Computed values

At the PET-OMat-S (machine-learned potential) level, MgPd4Zn4 (I4/mmm) shows a volume of 15 Å³ per atom. At the r2SCAN meta-GGA level, FeIrAl2 (I4/mmm) shows a volume of 13 Å³ per atom. According to LAK, Cu2O2Sr (I41/amd) has a volume of 15 Å³ per atom. At the r2SCAN meta-GGA level, Co5Ga (C2/m) shows a volume of 11 Å³ per atom. According to r2SCAN meta-GGA, Hf4InN2Zn (P-6m2) has a volume of 16 Å³ per atom. According to r2SCAN+rVV10, MnPt3Te8 (R-3m) has a volume of 27 Å³ per atom. According to PET-OMAD-S (machine-learned potential), Cd2HgSn2Te5 (P-1) has a volume of 28 Å³ per atom. According to PET-MAD-S 1.6 (machine-learned potential), HgMgSeTe (P3m1) has a volume of 31 Å³ per atom. According to HSE06 hybrid DFT, B4NbTi (Pmmm) (1 + 1 superlattice) has a volume of 9 Å³ per atom. According to r2SCAN meta-GGA, AsBMgO5 (P21/c) has a volume of 9 Å³ per atom. According to LAK, 4H-Ge (+3% uniaxial strain along [0001]) has a volume of 25 Å³ per atom. In experiments on unstrained Ge (Fd-3m), the volume is 22.64 Å³/atom (298 K, diffraction). At the r2SCAN meta-GGA level, Cu6MgZn6 (Immm) shows a volume of 13 Å³ per atom. According to revTPSS, TaNiB (Cmcm) has a volume of 11 Å³ per atom. At the r2SCAN meta-GGA level, AgGa2InSc4 (R-3m) shows a volume of 20 Å³ per atom. At the HISS level, Fr2BaSrF6 (Fm-3m) (-1% biaxial strain in the (111) plane) shows a volume of 24 Å³ per atom. At the r2SCAN meta-GGA level, a random solid solution of Y1.25Gd0.75WO6 (P212121) shows a volume of 13 Å³ per atom. According to DFT (PBEsol), GeHfMo (Pnma) (+1% uniaxial strain along [010]) has a volume of 17 Å³ per atom. According to PET-OMat-S (machine-learned potential), Cu8Ge (I4/mmm) has a volume of 12 Å³ per atom. At the r2SCAN+D3(BJ) level, H3ISi (Pmn21) shows a volume of 20 Å³ per atom. When H3ISi (P21/c) is measured, the volume is 19.59 Å³/atom (diffraction). At the r2SCAN meta-GGA level, CoIn3Ti12 (P4/mmm) shows a volume of 18 Å³ per atom. According to HSE06 hybrid DFT, Al2As3Ga (Cmc21) has a volume of 23 Å³ per atom. At the BEEF-vdW level, Mo9TaTi2 (Immm) shows a volume of 16 Å³ per atom. At the r2SCAN meta-GGA level, Pb2ZrTiO6 (Cm) shows a volume of 14 Å³ per atom. At the r2SCAN+rVV10 level, Co3PtSe8 (C2/m) shows a volume of 18 Å³ per atom.